Simulation summary

Crystal  Space group  Case  observed  Theory  Remark  Calculated band gap [eV]
ordered CdSe0.5Te0.5  I-42d  pressurized to 1 GPa  -  r2SCAN+SOC  -  0.91
Ba2Au3Sn4As  P-4m2  -  -  hybrid DFT (HSE06)  -  0.00
ζ-FeZn13  -  biaxial ε_∥ = +2.4%, (001) plane  -  DFT (r2SCAN)  -  0.00
K2HSI  P21/m  -  -  hybrid DFT (HSE06)  -  4.61
C6H11N9O10  P2_1  -  -  hybrid DFT (HSE06)  -  3.54
C8H9NOS  P-1  pressurized to 1.5 GPa  -  HSE06+D3(BJ)  -  4.44
Cs2HgS2  Pbam  -  -  hybrid DFT (HSE06)  -  3.29
SrCaMgH6  P3m1  1 + 1 superlattice  -  hybrid DFT (HSE06)  -  3.34
Ni2CoPdTe6  R3  -  -  DFT (r2SCAN)  -  0.00
PdAuF6  P-1  -  -  DFT (r2SCAN)  -  0.55
In2Al2NP3  Pmm2  +3% uniaxial strain along [010]  -  HISS  -  1.17
Ge2NbO6  Pc  -  -  DFT (r2SCAN)  -  0.54
K3Na2GaBr6  C2/m  -  -  hybrid DFT (HSE06)  -  4.25
SrPmAl3O7  Cmm2  -  -  hybrid DFT (HSE06)  4f levels left out  5.97
hexagonal triuranium octaoxide  -  starting from the Amm2 structure  U3O8 (Amm2): band gap = 1.89 eV (film, UV-vis spectroscopy)  DFT (PBEsol)  doubtful  0.00
CsAg2CeBr6  R3  -  -  hybrid DFT (HSE06)  -  3.18